At the r2SCAN+rVV10 level, monoclinic MnNbS5 (P21/m) shows a closest S–S contact distance of 2.05 Å, a minimum Mn–S interatomic distance of 2.34 Å and a minimum Nb–S interatomic distance of 2.50 Å. According to DFT (r2SCAN), tetragonal V54S (P4/mmm) (no spin) has an average volume per atom of 13.3 Å3/atom. According to hybrid DFT (HSE06), antisite S on the Cd sublattice (S(Cd)) in monoclinic Cd3Se2S (Cc) (site 4a at 0.02 0.42 0.01) has an E(1−/2−) - E_VBM of 1.65 eV and an E_CBM - E(1−/2−) of 0.04 eV. At the DFT (r2SCAN) level, ZnTe shows a theoretical Eg^dir of 1.78 eV. Experimentally, it has a band gap of 2.3 eV (300 K). At the DFT (r2SCAN) level, tetragonal Ca7Ni4Ge13 (P4/m) shows a Ca 3d projected DOS at the Fermi level (states/eV per Ca atom) of 0.28, a Ni 3d projected DOS at the Fermi level (states/eV per Ni atom) of 0.52, a Ge 4s projected DOS at the Fermi level (states/eV per Ge atom) of 0.046 and a Ge 4p projected DOS at the Fermi level (states/eV per Ge atom) of 0.38. According to DFT (r2SCAN), monoclinic Li3Cr2PuSe6 (C2/m) has a conduction-band effective mass along the [101] axis of 0.83 m0, a me*[010] of 1.4 m0 and a me* (2° from [10−1]) of 2.6 m0. At the r2SCAN with spin–orbit coupling level, electrons in Cu2HgSiTe3S (Cm) (remark: The undoped crystal's own electrons and holes change the coefficient by 10 μV/K or more up to 10¹⁹ per cm³ at 600 K and up to 10¹⁹ at 900 K, and the second set's often at heavier doping and lower temperature too. Those values hang on the gap, and on giving electrons and holes the same relaxation time. r2SCAN usually makes a gap too narrow. HSE06 gives these bands a gap of 0.70 eV) shows a (S²σ/τ)_max at T = 300 K subject to abs(S) ≥ 100 μV/K of 1.9 ×10¹⁰ W/(m K² s), a (S²σ/τ)_max at T = 600 K subject to abs(S) ≥ 100 μV/K of 8.0 ×10¹⁰ W/(m K² s) and a (S²σ/τ)_max at T = 900 K subject to abs(S) ≥ 100 μV/K of 23 ×10¹⁰ W/(m K² s). At the hybrid DFT (HSE06) level, double perovskite Ca2NiOsO6 shows a theoretical Eg^dir of 1.03 eV. As measured, it has a band gap of 0.33 eV (polycrystal, transport gap from activated four-probe dc conductivity). At the MACE-MPA-0 (machine-learned potential) level, SrNiZnGe2 (I4mm) (remark: without LO-TO splitting) shows a top zone-centre optical mode of 217 1/cm. According to DFT (r2SCAN), hexagonal K2RhO3 (P63/mcm) has a mean Bader effective charge QB of K of 0.83 e, a mean Bader effective charge QB of Rh of 1.48 e and a mean Bader effective charge QB of O of -1.05 e. At the DFT (r2SCAN) level, rhombohedral CsSc4GeS4 (R-3m) shows a D_calc of 3.95 g/cm³, an E_compound − E_competing phases of 28 meV/atom, a cohesive energy of 5.07 eV atom⁻¹ and a Fermi-level density of states of 0.30 per eV per atom. According to DFT (r2SCAN), Mn4PtNi (Cmmm) (remark: doubtful: it relaxed to a cell whose proportions differ from the given one's by over 8%) has a longitudinal sound velocity vl (polycrystalline) of 4.299 km s⁻¹, a polycrystalline shear wave velocity of 2.472 km s⁻¹ and a Debye temperature from elastic constants of 332.5 K. At the DFT (r2SCAN) level, CsCl-type LuCd (Pm-3m) shows a temperature coefficient of resistivity at 300 K of 0.34 % per K, a specific electrical resistance at 77 K of 3.2 micro-ohm cm, a 8 nm wire resistivity at 300 K along the best of three axes of 25 micro-ohm cm, a current-weighted carrier mean free path ℓ (300 K) of 8.0 nm, a Drude relaxation time at 300 K of 12 fs and an electronic contribution to the thermal conductivity at 300 K (Wiedemann–Franz law) of 47 W m⁻¹ K⁻¹. According to rev-vdW-DF2, ZrSn2S6 (P-31m) (remark: without LO-TO splitting) has a top zone-centre optical mode of 318 1/cm. At the hybrid DFT (HSE06) level, substitutional vanadium on the In site in orthorhombic AgIn2SbTe2 (Cmc21) shows an acceptor ionization energy (0/1−) of 0.38 eV and an E_CBM - E(0/1−) of 0.09 eV. According to r2SCAN with spin–orbit coupling, SnS2 (R-3m) has a σa/τ (undoped, 900 K) of 0.00071 ×10¹⁸ per Ω m s and a c-axis electrical conductivity per relaxation time σ/τ of the undoped material at 900 K of 0.00019 ×10¹⁸ per Ω m s.